Computed values

According to r²SCAN+U+rVV10, CrGe2Br6 [C2/m] has a magnetic moment per atom of 0.44 Bohr magnetons per atom.
According to r²SCAN, tungsten dinitride (WN2) [P42nm] (spin-restricted) has a formation energy of -0.34 eV per atom.
At the r²SCAN+rVV10 level, Rb2HfSeS2 [Cmcm] shows a computed direct band gap of 2.07 eV and a computed band gap with SOC of 2.06 eV.
According to r²SCAN, Cu3SnP7 [P21/m] has a computed minimum direct band gap with spin-orbit coupling of 0.76 eV.
According to PET-OMAD-S (machine-learned potential), Al4P2AsSb [R3m] (-1.5% isotropic strain within the (0001) plane) has a mean atomic volume of 22.5 Å³ per atom.
At the r²SCAN level, LaMoB3 [P21/m] shows a C46 of -1.0 GPa.
In experiments on Cu6Sn5 (C2/c), the shear modulus is 32.68 GPa (293 K, from Young's modulus and Poisson's ratio measured in compression), the Young's modulus is 94.4 GPa (ultrasonic pulse-echo) and the Poisson's ratio is 0.31 (ultrasonic pulse-echo). According to HSE06, Cu6Sn5 [C2/c] has a shear modulus (isotropic average) of 42.6 GPa, a polycrystalline Young's modulus E of 109 GPa, an aggregate Poisson's ratio of 0.284, an elastic constant C11 of 150 GPa, an elastic constant C12 of 55.1 GPa and an elastic constant C13 of 50.1 GPa.
According to r²SCAN+rVV10 with HSE06 band edges, Cl on the O site (Cl_O) in cesium peroxide (Cs2O2) [Immm] (in the growth regime where the defect forms most readily) has a midgap formation energy of 1.64 eV.
At the r²SCAN + spin-orbit coupling level, holes in BiOSe [I4/mmm] (remark: The undoped crystal's own electrons and holes change the coefficient by 10 μV/K or more up to 10¹⁹ per cm³ at 600 K and up to 10²⁰ at 900 K, and the second set's often at heavier doping and lower temperature too. Those values, of which some even have their sign reversed, hang on the gap, and on giving electrons and holes the same relaxation time. r2SCAN usually makes a gap too narrow. HSE06 gives these bands a gap of 0.86 eV) shows a peak thermoelectric power factor per relaxation time at 300 K of 48 ×10¹⁰ W/(m K² s), a peak thermoelectric power factor per relaxation time at 600 K of 85 ×10¹⁰ W/(m K² s) and a peak thermoelectric power factor per relaxation time at 900 K of 110 ×10¹⁰ W/(m K² s).
At the r²SCAN level, Li7VN4 [P42/nmc] shows a 1D u_rms(Li) at 298 K of 0.107 Å, a 1D u_rms(V) at 298 K of 0.058 Å and a 1D u_rms(N) at 298 K of 0.074 Å.
According to r²SCAN, Y2MnN3 [Immm] has a DOS effective mass md* of the conduction band of 2.3 m_e, an effective density of states in the conduction band at 300 K of 8.5e+19 cm⁻³, a ΔE to next CB (same spin) of 1.37 eV, a valence-band hole effective mass of 0.82 m_e, a mh* (DOS) of 0.84 m_e and a 300 K effective density of valence-band states NV of 1.9e+19 cm⁻³.
According to r²SCAN, Ru3PdGa4 [Pmmm] has a DOS at the Fermi level of 0.31 per eV per atom.
According to r²SCAN, KPd2F5 [Pnma] has a K/G of 2.44, a longitudinal sound velocity vL of 3.39 km/s, a transverse speed of sound of 1.75 km/s, a mean sound velocity vm of 1.96 km/s, a Debye temperature of 235 K and a κ_min of 0.62 W m⁻¹ K⁻¹.
At the r²SCAN+rVV10 level, HgCdAsP3 [C2] shows a shear modulus G of 23 GPa and a Young's modulus E of 60 GPa.
At the r²SCAN+rVV10 level, Rb4RhSbBr12 [P4/mmm] shows a DOS at the Fermi level of 0.20 per eV per atom.
At the r²SCAN+rVV10 level, CaCuMnTe3 [P21/m] (at T = 300 K) shows a median group velocity of heat-carrying phonons along the direction of lowest thermal conductivity of 1.2 km/s and a median τph (heat carriers, lowest-κ direction) of 9.6 ps.